DFT results

## intermetallic Co2AuZn3 in Cmmm
r2SCAN meta-GGA results
G: 54.6 GPa
Young's modulus E: 145 GPa
Poisson coefficient: 0.33
ρ_calc: 10.6 g cm⁻³
modulus of hydrostatic compression: 144 GPa
universal elastic anisotropy (A_U): 1.2

## intermetallic Au5In6 in C2/m
r2SCAN meta-GGA results
CIE 1976 lightness: 91
a*: -1
CIE b*: 0.00
C*: 1

## ScBiFe2O6 (scandium bismuth iron oxide) in R3, spins alternating (0001) planes
r2SCAN meta-GGA results
ρ_calc: 6.607 g cm⁻³
average distance from each atom to its closest neighbor: 2.010 Å

## VMoF6 (vanadium molybdenum fluoride) in R-3
r2SCAN+U results
1D u_rms(V) at 298 K: 0.081 Å
1D u_rms(Mo) at 298 K: 0.081 Å
1D u_rms(F) at 298 K: 0.114 Å

## Fr3BiF8 (francium bismuth fluoride) in P63mc
r2SCAN meta-GGA results
EFG tensor eigenvalue V_zz for Fr: -9.98 ×10²¹ V/m²
η_Q(Fr): 0.11
EFG tensor eigenvalue V_zz for Bi: -5.25 ×10²¹ V/m²
η_Q(Bi): 0.00
absolute value of the nuclear quadrupole coupling constant of bismuth: 53.5 MHz
highest NQR transition frequency for Bi: 8.92 MHz

## Ni3CrTe4 (nickel chromium telluride) in P-43m
r2SCAN meta-GGA results
N(E_F) with SOC: 0.67 per eV per atom

## Ti6AlGe3 (titanium aluminum germanide) in Cmcm
r2SCAN meta-GGA results
ρλ along the worst axis: 25.0 ×10⁻¹⁶ Ω m²

## Cs4CaF5 (cesium calcium fluoride) in I4/m, (001) surface, 9.0 Å film
HSE06 hybrid DFT results
remark: doubtful: it includes the strain energy of another functional's geometry
surface energy γ: 0.17 J/m²

## Cs5TlI6 (cesium thallium iodide) in C2/m
r2SCAN+rVV10 results
volume per atom: 53.8 A^3/atom

## Sc3Ni2IrAl3 in P-62m
r2SCAN meta-GGA results
EFG tensor eigenvalue V_zz for Sc: 0.81 ×10²¹ V/m²
η_Q(Sc): 0.85
absolute value of the nuclear quadrupole coupling constant of scandium: 4.31 MHz
highest NQR transition frequency for Sc: 0.852 MHz
EFG tensor eigenvalue V_zz for Ni: 2.80 ×10²¹ V/m²
η_Q(Ni): 0.00

## PaIBr6 in C2/m
r2SCAN+rVV10 shifted to the HSE06 gap results
calculated offset of the absorption onset above the band gap: 0.14 eV
direct optical absorption onset E_onset at 10 μm⁻¹: 3.04 eV
linear absorption coefficient (direct transitions, 589 nm): 0.00 per μm
ideal PCE at 0.5 μm absorber thickness (direct transitions only): 8.0 %

## Pb2TeSe4S2 in C2
DFT-LDA results
volume per atom: 24.1 A^3/atom

## ilmenite AgSbO3 in R-3
r2SCANh results
volume per atom: 13.7 A^3/atom
expt.: AgSbO3 (Fd-3m): volume 13.44 Å³/atom (298 K, diffraction)

## Pr5AgSn3 in P63/mcm
r2SCAN+rVV10 results
ΔH_f: -0.77 eV atom⁻¹

## Na3AcOs2Si2O12 in Pn-3
HSE06 hybrid DFT results
ρ_calc: 7.47 g cm⁻³
energy relative to the most stable decomposition products: 179 meV/atom

## η-Fe3Nb3N
r2SCAN + spin-orbit coupling results
orbital magnetic moment of niobium with spins along the a axis: 0.003 μ_B